Simulation summary

[RPBE] Ba2NiThO6 [Fm-3m], compare: mixture: volume in RPBE = 15.13 Å³ per atom, formation energy in RPBE = -2.270 eV per atom
[r2SCAN] Pt-Cu compound Pt₇Cu [No. 225]: mean Bader basin volume (Pt) = 15.5 Å³, mean Bader basin volume (Cu) = 10.1 Å³
[HLE17] potassium molybdenum oxide K₂MoO₄ [No. 227], keeping the Ag₂MoO₄ lattice: theoretical smallest direct gap = 4.835 eV
[PBEsol] Ti2Pt2Ni2InAl [P-4m2], -0.5% uniaxial strain along [001]: density of states within about 0.2 eV of the Fermi level = 0.787 states/eV per atom, energy relative to the unstrained cell = 0.045 meV/atom, uniaxial stress, positive in tension = -0.259 GPa
[r2SCAN] barium actinium protactinium nitride Ba₂AcPaN₄ [No. 10]: plasma frequency = 0.63 eV, rms Fermi velocity = 2.34 ×10⁵ m/s, resistivity times mean free path = 317 ×10⁻¹⁶ Ω m², lowest plasma frequency = 0.48 eV, highest plasma frequency = 0.84 eV, resistivity times mean free path along best axis = 181 ×10⁻¹⁶ Ω m²
[r²SCAN+rVV10] copper indium hafnium telluride CuInHfTe₃ [No. 63]: formation energy = -0.6 eV/atom
[r2SCAN] Zr-Ir-Zn compound Zr₃Ir₂Zn₃ [No. 189]: states at Fermi level with spin-orbit coupling = 0.58 per eV per atom, cohesive energy with spin-orbit coupling = 4.83 eV/atom
[r2SCAN] praseodymium copper oxide Pr₂CuO₄ [No. 64]: volume = 13 Å³/atom [lab value: Pr2CuO4 (I4/mmm): volume = 13.69 Å³/atom (diffraction)]
[r²SCAN+rVV10 shifted to the HSE06 gap] Hg₃ZrS₂Cl₆ [No. 164]: onset of direct absorption at 1 per μm = 4.16 eV, theoretical onset above band gap = 0.23 eV, onset of direct absorption at 10 per μm = 4.50 eV, direct absorption at 589 nm = 0.00 per μm, efficiency of an ideal solar cell 0.5 μm thick by direct absorption = 0.0 %
[HSE06] PbZn₃S₂Se₂ [No. 25]: formation energy = -0.7 eV/atom
[r2SCAN] Ca5In2P6 [Pbam], at 300 K: median free path (heat carriers) = 33 nm, median speed (heat carriers) = 2.9 km/s, median lifetime (heat carriers) = 9.6 ps
[HSE06] IrCu3 [Pm-3m]: lowest optical phonon at the zone centre (negative if imaginary) = 151.3 cm⁻¹
[r2SCAN] Mo-Ni-Ga compound MoNi₆Ga [No. 123]: interband ε2 (0.5 eV) = 48, interband ε2 (0.75 eV) = 68, interband ε2 (1 eV) = 55, interband ε2 (1.25 eV) = 55, interband ε2 (1.5 eV) = 63, interband ε2 (2 eV) = 34
[r2SCAN] Mg-Ir-Ag-In compound Mg₃IrAg₂In₃ [No. 189], iridium-193 Mössbauer spectra: isomer shift against Ir metal (Ir) = -0.30 mm/s
[r²SCAN with HSE06's opening] amorphous-SiO₂/mostly crystalline HfO₂ interface with an oxide layer of Ga and In in a 50:50 ratio (remark: a learned potential made the glass): theoretical slab gap = 4.140 eV
[HSE06+SOC] cubic Sc₂O₃, negative charge carriers (e⁻): highest power factor over relaxation time (300 K) = 4.2 ×10¹⁰ W/(m K² s), highest power factor over relaxation time (600 K) = 12 ×10¹⁰ W/(m K² s), highest power factor over relaxation time (900 K) = 18 ×10¹⁰ W/(m K² s)